First-principles data

SCAN run on BaFe2Se4 (I4/m) (remark: not the ground state) finished: N(E) within ~0.2 eV of E_F = 0.413 states/eV per atom, spin polarization around the Fermi energy = 96.75 %, maximum local spin moment = 2.828 μB; vs experiment: ordered moment 2.09 μB (for Fe, 2 K, neutron powder diffraction)
LDA+U run on NiCa2N2 (I4/mmm) finished: calculated bandgap energy = 0.99 eV
GGA-PBEsol run on Al4AgCo3 (P4/mmm), at 6 GPa finished: N(E) within ~0.2 eV of E_F = 0.473 states/eV per atom
SCAN+rVV10 run on pyrochlore In2Si2O7 finished: orientationally averaged effective hole mass (harmonic average) = 1.612 mₑ
TASK run on RbAgS3 (C2/c) (remark: doubtful) finished: electron effective mass = 0.79 mₑ
r2SCAN with HSE06 band edges run on MgB2C2 (Cmce), C_i center (remark: further charges may be stable) finished: acceptor ionization energy (-1/0) = 0.74 eV, charge-state transition level (-1/0) under the CBM = 1.15 eV, charge-state transition level (-2/-1) referenced to the VBM = 1.21 eV, charge-state transition level (-2/-1) under the CBM = 0.68 eV
r2SCAN meta-GGA run on Tl6SeO12 (R-3) finished: main component V_zz of the EFG tensor at Tl = -36.2 ×10²¹ V/m², η of the EFG at Tl = 0.07, main component V_zz of the EFG tensor at Se = 0.13 ×10²¹ V/m², η of the EFG at Se = 0.00
GGA-PBEsol run on zinc-blende CdTe, -1% biaxial strain in the (110) plane finished: min. optical phonon freq. at Γ (imag. as negative) = 143.2 cm^-1, lattice thermal conductivity at 300 K, averaged over x, y and z = 6.182 W/mK, mean κ_lat of the monoisotopic crystal at T = 300 K = 6.340 W/mK; vs experiment: unstrained CdTe (F-43m): thermal conductivity 6.2 W/(m K)
r2SCAN+rVV10 run on Al(OH)2At·2H2O (C2/c) finished: electron effective mass = 0.35 mₑ
r2SCAN meta-GGA run on Au3MnMg2Sb3 (P21/c) finished: calculated density = 8.90 g cm⁻³, formation energy ΔE_cp relative to the most competing phases = 145 meV/atom, crystal binding energy relative to isolated atoms = 2.98 eV/atom, N(E_F) = 0.19 per eV per atom
r2SCAN+rVV10 with HSE06 band edges run on In2Te2Se (Cc), Se_i center finished: number of unpaired spins in charge state +2 = 0.00, number of unpaired spins in charge state +1 = 1, number of unpaired spins in charge state 0 = 0.00
r2SCAN meta-GGA run on WV (Pm-3m) finished: heat of formation = -0.08 eV/atom
r2SCAN meta-GGA run on V4TlSe4S4 (Cm) finished: calculated bandgap energy = 0.00 eV
GGA-PBEsol run on MoLiNa2F6 (Fm-3m) finished: V/N = 12.6 Å³ per atom
DFT-LDA run on cubic TaC, -1.5% uniaxial strain along [111] finished: calculated bandgap energy = 0.00 eV
GGA-PBEsol run on Al3Cu5Ag4 (P3m1) finished: heat of formation = -0.06 eV/atom
HSE06 hybrid DFT run on Pd(SeO3)2 (P21/c), (010) surface, ending in O over O, Se, O and Pd, from the bulk band edges finished: E_vac − E_VBM = 10.58 eV
r2SCAN meta-GGA run on V4MnRu3 (P4/mmm), 99Ru Mössbauer spectrum finished: ⟨δ⟩ relative to Ru metal = 0.08 mm/s
r2SCAN meta-GGA run on InPd8Ge2 (C2/m) finished: main component V_zz of the EFG tensor at In = 6.12 ×10²¹ V/m², η of the EFG at In = 0.51, abs(C_Q) for In = 114 MHz, frequency of the uppermost In NQR line = 18.6 MHz, main component V_zz of the EFG tensor at Ge = 5.98 ×10²¹ V/m², η of the EFG at Ge = 0.25
r2SCAN+rVV10 run on PrCsSe2 (R-3m), (10-14)-oriented surface (remark: 4f levels left out) finished: E_vac − E_VBM = 4.56 eV
Hartree-Fock run on SnSr2O4 (Cmce), K_Sr center, 1 in 8 finished: net spin magnetization integrated over the cell = 1 μB, maximum local spin moment = 0.898 μB
r2SCAN meta-GGA run on CuPrS2 (P21/c) finished: mean Bader atomic volume of praseodymium = 19.1 Å^3, mean Bader atomic volume of copper = 13.1 Å^3, mean Bader atomic volume of sulfur = 24.6 Å^3
HISS run on Ti2V2GeSi (P4mm) finished: V/N = 14.3 Å³ per atom
r2SCAN+rVV10 run on SnBa2GeSe5 (Cmc21) finished: bulk modulus B_0 = 37 GPa
r2SCAN+DMFT at 600 K, paramagnetic run on RuLi2O3 (P21/m), double counting: following, bands: r2scan, kelvin: 600 finished: calculated paramagnetic-phase band gap from dynamical mean-field theory = 0.0 eV, maximum single-axis long-lived local moment of the paramagnetic phase from DMFT = 0.56 μB, maximum DMFT instantaneous local moment √⟨m_z²⟩ = 1.58 μB; vs experiment: RuLi2O3 (monoclinic dimerized honeycomb (valence bond crystal), P21/m): band gap 0.11 eV (single crystal, 300 K, infrared reflectance with Tauc-Lorentz fit)
r2SCAN+rVV10 run on amorphous Hf54Ti24Zr22 oxide (remark: a learned potential made the glass; this method failed its lab check; its conductivities tend to be low) finished: κ_AF at 300 K = 0.902 W/mK, thermal diffusivity (300 K) = 0.346 mm²/s
Stillinger-Weber (force field) run on Hg4ZnSe2Te3 (R3m), -3% biaxial strain in the (11-20) plane, other dimensions held finished: min. optical phonon freq. at Γ (imag. as negative) = 23.54 cm^-1
r2SCAN meta-GGA run on RuErSi (Pnma) finished: intensity reflection coefficient at 450 nm = 44 %, intensity reflection coefficient at 550 nm = 46 %, intensity reflection coefficient at 633 nm = 49 %, intensity reflection coefficient at 650 nm = 50 %
r2SCAN+rVV10 with HSE06 band edges run on R-3m CuAlO2(01-12) on F-43m VFeSb(100) finished: VBM of the film relative to the substrate = -1.51 eV, CBM of the film relative to the substrate = 0.54 eV
r2SCAN+rVV10 run on CeK2SbSe4 (P2/m) finished: antimony 5s band centre (filled states only, valence band top at zero) = -8.92 eV, 5p orbital population per Sb atom (occupied states) = 2.3, 4p orbital population per Se atom (occupied states) = 4.8, selenium 4p band centre (filled states only, valence band top at zero) = -2.83 eV
r2SCAN meta-GGA run on Sr8Pd2Au (C2/m) finished: bulk modulus B_0 = 20 GPa
r2SCAN meta-GGA run on Nb2Fe3Ni (P63/mmc) finished: width of the energy range where the principal components of Re ε differ in sign = 0.00 eV, average interband ε₂ between 800 and 2500 nm = 68